According to r2SCAN+rVV10, C₉H₁₀N₄O₄ [P1̄] has a C45 of 6.0 GPa, a C46 of 1.8 GPa and a C56 of 2.2 GPa.
At the r2SCAN+rVV10 level, C₄H₁₀O [P1] shows a ratio of bulk to shear moduli (K/G) of 2.28, a vl of 4.07 km s⁻¹, a transverse sound velocity of 2.14 km s⁻¹, a mean sound velocity vm of 2.39 km s⁻¹, a T_Debye of 367 K and a minimum phonon thermal conductivity of 1.2 W/(m·K).
At the r2SCAN+rVV10 level, Ge₂SiSe₄ [P2₁/c] shows a bulk modulus B of 19 GPa.
According to r2SCAN meta-GGA, Ti₈TaNb₂ [C2/m] has a Curie temperature TC of 280 K, a TMF of 445 K, a Weiss temperature θW of 82 K and a magnon bandwidth of 290 meV.
At the TM level, W substituting for Pt (next to 3 Pt and 3 Te) in Pt2Te3 [C2/m] (1 in 12) (remark: doubtful: it includes the strain energy of another functional's geometry) shows a ΔE_sub of 1.92 eV.
At the r2SCAN+rVV10 level, SrSbAs [Pm] shows an imaginary dielectric function ε2 (interband only) at 3 eV of 17 and an imaginary dielectric function ε2 (interband only) at 5 eV of 9.1.
At the r2SCAN meta-GGA level, LaMgAuGa₂ [Imm2] shows a calculated band-gap energy of 0.00 eV.
At the HSE06 hybrid DFT level, a Cl atom occupying a C lattice site next to a C interstitial in 4H-SiC (remark: Cl_C–C_i(0) has rearranged away from the named sites; Cl_C–C_i(-1) has rearranged away from the named sites) shows a charge-state transition level (0/-1) referenced to the VBM of 2.91 eV and a charge-state transition level (0/-1) under the CBM of 0.23 eV.
At the r2SCAN meta-GGA level, Zr3AlC [Pm-3m] shows a calculated band-gap energy of 0.00 eV.
According to r2SCAN+rVV10 shifted to the HSE06 gap, Rb2K2SI2 [I4/mmm] has a refractive index in the long-wavelength limit of 1.69, an electronic dielectric constant of 2.86, a refractive index n (λ = 589 nm) of 1.75, a long-wavelength Δn of 0.025, a birefringence at 589 nm of 0.027 and an absorption threshold for vertical transitions at α = 1 μm⁻¹ of 2.64 eV.
At the r2SCAN meta-GGA level, Ca2Zn2Ge [C2/m] shows a 3d-projected local density of states at the Fermi level per eV per calcium atom of 0.32, a 3d-projected local density of states at the Fermi level per eV per zinc atom of 0.005, a 4s-projected local density of states at the Fermi level per eV per germanium atom of 0.011 and a 4p-projected local density of states at the Fermi level per eV per germanium atom of 0.21.
According to r2SCAN meta-GGA, Ag₅Se₂S [Imm2] has a real part of the dielectric function at 633 nm of 6.7 and an ε″(633 nm) of 3.2.
At the r2SCAN meta-GGA level, Sc4Ir5In [P4/mmm] shows an unscreened intraband plasma energy of 2.33 eV, a minimum unscreened plasma energy over polarizations of 0.89 eV, an energy of the lowest plasmon mode of 13.11 eV, a plasmonic quality factor −ε1/ε2 at 633 nm of 0.34, an opaque-surface solar absorptance α_sol of 41 % and a luminous transmittance of a 10 nm thick film of 34 %.
At the r2SCAN+SOC level, electrons in the conduction band of CsCOF₃ [P2₁/c] shows a Seebeck coefficient at 300 K and a carrier concentration of 1e+18 cm⁻³ of -416 μV K⁻¹, a Seebeck coefficient at 300 K and a carrier concentration of 1e+19 cm⁻³ of -224 μV K⁻¹ and a Seebeck coefficient at 300 K and a carrier concentration of 1e+20 cm⁻³ of -74 μV K⁻¹.
According to r2SCAN meta-GGA, Cr3Ni3Pd [P4/mmm] has a ΔEf of 0.00 eV per atom.
According to r2SCAN meta-GGA, SrMoF₆ [P312] (-0.8% biaxial strain parallel to (112̄0)) has a minimum optical phonon frequency ω_min at the Γ point (imaginary modes negative) of -119.3 cm-1.
At the r2SCAN+rVV10 with HSE06 band edges level, the MgO (100)/PbZrO₃ (001) interface shows a VBO (MgO relative to PbZrO₃) of -0.52 eV and a CBO (MgO relative to PbZrO₃) of 2.64 eV.
At the r2SCAN+rVV10 level, NpSe₂Br₂ [P1̄] shows a site magnetic moment (max.) of 3.21 Bohr magnetons, a magnetisation μ0M of 0.00 T and a min(E_non-FM) − EFM of -16 meV per magnetic atom.
At the HSE06 hybrid DFT level, SrAlBi [Pnma] shows a calculated Eg^SOC of 0.00 eV.
According to r2SCAN+rVV10, amorphous GeSiPSe (atomic ratio Ge:Si:P:Se = 16:11:6:67) (remark: a learned potential made the glass) has a density ρ of 3.707 g cm⁻³, a Young's modulus of elasticity of 12.282 GPa, a mean coordination of 2.593, an avg. bond length of 2.336 Å and a formation energy relative to the pure elements of -0.229 eV per atom.
At the r2SCAN meta-GGA level, MnPtAuZn [I-4m2] shows a ρλ along the worst axis of 36.4 ×10⁻¹⁶ Ω m².
In the lab, GaAs (F-43m) shows a highest zone-centre phonon of 269 cm⁻¹ (far-infrared ellipsometry). According to Tersoff (force field), GaAs [P4₂/mnm] (remark: without LO-TO splitting) has a highest optical phonon frequency at Γ of 404 cm-1.
At the r2SCAN meta-GGA level, Sr₂PoO [P4/nmm] shows a r2SCAN high-frequency relative permittivity of 5.28.
According to r2SCAN meta-GGA, the 119Sn nuclear gamma resonance (NGR) spectrum of Ba₂Zn₃In₄Sn [P4̄m2] has a tin isomer shift referenced to SnO₂ or CaSnO₃ of 2.16 mm/s, a Sn quadrupole splitting of 0.87 mm/s, an electric field gradient Vzz at Sn of -10.5 ×10²¹ V/m² and a Sn quadrupolar asymmetry parameter ηQ of 0.00.